Laboratory data

- C12H7 (P21/c, Z = 4, 296 K, diffraction): unit cell volume (measured) 729.8 Å³, or 9.60 Å³ per atom
- C6H8N3O5 (P-1, 44 atoms per cell, 293 K, diffraction): unit cell volume (measured) 388.4 Å³, or 8.83 Å³ per atom
- C3BrF2 (P21/c, Z = 8, 120 K, diffraction): unit cell volume (measured) 762.1 Å³, or 15.88 Å³ per atom
- CeSF (P4/nmm, 6 atoms per cell): unit cell volume (measured) 110.8 Å³, or 18.47 Å³ per atom
- TlBr (cubic, Pm-3m, 2 atoms per cell): unit cell volume (measured) 62.95 Å³, or 31.47 Å³ per atom
- DyAgSb2 (P4/nmm, Z = 2, diffraction): unit cell volume (measured) 190.2 Å³, or 23.78 Å³ per atom
- YPO4 (I41/amd, 24 atoms per cell, diffraction): unit cell volume (measured) 285 Å³, or 11.87 Å³ per atom
- MnAs (B8_1, P63/mmc, 4 atoms per cell, phase stable up to 27 C): unit cell volume (measured) 68.41 Å³, or 17.10 Å³ per atom
- Sr2MnGaO5 (Ima2, Z = 4, diffraction): unit cell volume (measured) 479.4 Å³, or 13.32 Å³ per atom
- Pu5Si3 (W5Si3 type, I4/mcm, 32 atoms per cell): unit cell volume (measured) 709.1 Å³, or 22.16 Å³ per atom
- BeS (zinc blende (B3), F-43m, Z = 4, powder, 300 K, energy-dispersive x-ray diffraction): unit cell volume (measured) 115.5 Å³, or 14.44 Å³ per atom
- Cs4CaMg3F12 (R-3m, hexagonal axes, 60 atoms per cell, 293 K, diffraction): unit cell volume (measured) 998.7 Å³, or 16.65 Å³ per atom
- PrH2 (Fm-3m, 12 atoms per cell): unit cell volume (measured) 167.7 Å³, or 13.98 Å³ per atom
- V3Ge (beta-W type (A15), Pm-3n, 8 atoms per cell, X-ray diffraction): unit cell volume (measured) 108.5 Å³, or 13.56 Å³ per atom
- SiC (R3m, hexagonal axes, 222 atoms per cell, diffraction): unit cell volume (measured) 2293 Å³, or 10.33 Å³ per atom
- CeP2H2O6 (P-3m1, 11 atoms per cell, 293 K, diffraction): unit cell volume (measured) 157.1 Å³, or 14.28 Å³ per atom